First-principles data

According to BEEF-vdW, the In_Ga defect in cubic Co1 Ga1 Rh1 Zn1 (F-43m) (1/8 substitution) has a density of states within about 0.4 eV of the Fermi energy of 0.674 states/eV per atom.
At the r2SCAN level, the 119Sn Mössbauer parameters of monoclinic Cu3 Pd6 Sn1 (P2_1/m) shows a Sn Mössbauer isomer shift with respect to CaSnO3 or SnO2 of 1.54 mm/s, a ΔE_Q(Sn) of -0.40 mm/s, an electric field gradient V_zz at Sn of 4.23 ×10²¹ V/m² and a η_Q(Sn) of 0.96.
At the r2SCAN level, monoclinic lanthanum tantalate shows a high-frequency dielectric constant ε_∞ (r2SCAN) of 4.70. Experiment gives it an electronic permittivity of 4.63 (monoclinic P21/c, ceramic, 300 K, infrared reflectivity fit).
According to r²SCAN+rVV10, Ba5RhBi2 (Pbam) (remark: metallic, and in good metals electrons carry most of the heat) has a ratio of bulk to shear moduli (K/G) of 1.82, a longitudinal sound velocity of 2.80 km s⁻¹, a S-wave velocity V_S of 1.57 km s⁻¹, a mean sound speed of 1.75 km s⁻¹, a Debye characteristic temperature of 153 K and a lower limit of lattice thermal conductivity of 0.28 W/m-K.
According to r²SCAN+rVV10, cubic Br3 Ir1 La3 (I4_132) has an atomization energy per atom of 5.23 eV atom⁻¹, a mass density of 6.33 g/cm^3 and a formation enthalpy with spin-orbit coupling of -1.694 eV atom⁻¹.
According to PBEsol, hexagonal Ge1 Ni6 Zn1 (P-6m2) (in the unit cell of Ni6ZnSn) has a calculated band-gap energy of 0.00 eV.
At the r²SCAN+rVV10 level, tetragonal Ba1 Sr1 Te4 (P4/nbm) shows a CBM effective mass of 0.46 m_e.
According to r²SCAN+rVV10, Ba6TeS5 (C2/m) has a ΔE(VB1–VB2) of 0.00 eV.
According to rVV10, C6H3I2NSe3 (P-1) (remark: without LO-TO splitting) has an ω_max(Γ) of 3108 cm-1.
According to r2SCAN, orthorhombic Hf1 Pd1 Zn1 (Cmcm) has an electronic density of states at the Fermi level N(E_F) of 0.46 per eV per atom.
According to PBEsol+DMFT at 600 K with a fixed double counting, paramagnetic, tetragonal Fe7 Zn1 (P4/mmm) (double counting: fixed, bands: pbesol, kelvin: 600) has a DMFT-calculated electronic gap of the paramagnet of 0.0 eV, a largest PM-state long-lived site magnetic moment along one axis calculated with DMFT of 1.98 Bohr magnetons and a maximum root-mean-square z component of the instantaneous local moment in DMFT of 2.44 Bohr magnetons.
According to r2SCAN, orthorhombic Co1 Ta1 Zr1 (Fmmm) has a nearest-neighbour spacing d(Co–Co) of 2.59 angstrom, a shortest Ta–Co distance of 2.61 angstrom and a shortest Zr–Co distance of 2.69 angstrom.
According to r2SCAN, orthorhombic Pd1 Pt4 W1 (Pmmm) has a product of resistivity and electron mean free path along the least favourable axis of 22.6 ×10⁻¹⁶ Ω m².
At the rev-vdW-DF2 level, hexagonal Al2 Se1 Te1 (P6_3mc) shows a bulk elastic modulus of 27 GPa.
At the r2SCAN level, tetragonal Au1 Ca5 Zn2 (I4/mcm) (remark: metallic, and in good metals electrons carry most of the heat) shows a ratio of bulk to shear moduli (K/G) of 2.60, a longitudinal sound velocity of 3.65 km s⁻¹, a S-wave velocity V_S of 1.84 km s⁻¹, a mean sound speed of 2.07 km s⁻¹, a Debye characteristic temperature of 201 K and a lower limit of lattice thermal conductivity of 0.44 W/m-K.
According to r²SCAN+rVV10, monoclinic Ce2 Cr1 Rb3 S6 (C2/m) has an energy above the hull (EAH) of 76 meV per atom, an atomization energy per atom of 4.54 eV atom⁻¹ and a mass density of 4.02 g/cm^3.
At the r2SCAN level, Li2SmErSe4 (P2/m) (remark: 4f levels left out) shows an energy above the hull (EAH) of 4 meV per atom and a mass density of 5.73 g/cm^3.
According to r²SCAN+rVV10, monoclinic Br6 Li3 Na2 Tl1 (C2/m) has a hole eff. mass (2° from c) of 0.43 m_e, a m*_h,b of 2.0 m_e and a m* of holes at 2° from the normal to (100) of 2.8 m_e.
According to r2SCAN, La5PdIn4 (P4/mmm) has a formation energy from the elements of -0.66 eV atom⁻¹.
According to r2SCAN, trigonal Ac1 Li1 O8 S2 (P-3m1) has an electric field gradient V_zz at S of 1.50 ×10²¹ V/m², a η_Q(S) of 0.00, an unsigned quadrupole coupling constant (QCC) of S of 2.51 MHz and a highest S NQR frequency of 1.26 MHz.
According to r2SCAN, shandite-type Pd3Tl2S2 has a shortest Pd–S distance of 2.34 angstrom and a shortest Pd–Tl distance of 2.91 angstrom.
According to r2SCAN, orthorhombic Pt2 Sc1 Si1 (Cmcm) (remark: without LO-TO splitting) has an ω_max(Γ) of 403 cm-1.
At the r2SCAN level, orthorhombic O3 Sr1 Zn2 (Immm) shows a shear modulus μ of 61 GPa and an elastic modulus (E) of 158 GPa.
According to r2SCAN, monoclinic Ge5 La5 Si2 (C2/m) has a product of resistivity and electron mean free path along the least favourable axis of 48.9 ×10⁻¹⁶ Ω m².
At the r²SCAN+rVV10 with HSE06 band edges level, the C_P defect in orthorhombic Ba1 Ca1 Mg1 P1 Sb1 (Cmc2_1) shows an emission FWHM at 300 K for electron capture in charge state 0 of 0.31 eV.
At the r2SCAN level, tetragonal Cu5 Ga2 Sc1 (P4/mmm) shows a nearest-neighbour spacing d(Cu–Cu) of 2.52 angstrom, a shortest Cu–Ga distance of 2.52 angstrom and a shortest Sc–Cu distance of 2.67 angstrom.
According to r2SCAN, MoSi2 (Cmcm) has a density of states within about 0.2 eV of the Fermi energy of 0.350 states/eV per atom.
According to r2SCAN, La2CdO2Se2 (P42/nmc) has a formation energy from the elements of -2.66 eV atom⁻¹.
According to r2SCAN, hexagonal S8 Ti1 V3 (P6_3mc) has a product of resistivity and electron mean free path along the least favourable axis of 312 ×10⁻¹⁶ Ω m² and a spin polarization of the current of 91 %.
According to r2SCAN, trigonal Cd1 Mg2 O3 (P-3m1) has an ε_s of 13.0.
According to r²SCAN+rVV10, La3AlS6 (Cmc21) (at 600 K) has a lattice thermal conductivity of 1.7 W/m-K, an isotopically pure lattice thermal conductivity of 1.7 W/m-K, a phonon thermal conductivity for a grain size of 100 nm of 1.2 W/m-K, a lattice thermal diffusivity (D_lat) of 1.1 mm²/s, a volumetric heat capacity at constant volume of 1.56 MJ/(m³ K) and a heat-capacity-weighted mean anharmonic linewidth relative to frequency (%) of 3.3.
At the r2SCAN level, triclinic Cd1 Ge2 O5 (P-1) shows an electric field gradient V_zz at Cd of 12.5 ×10²¹ V/m² and a η_Q(Cd) of 0.84.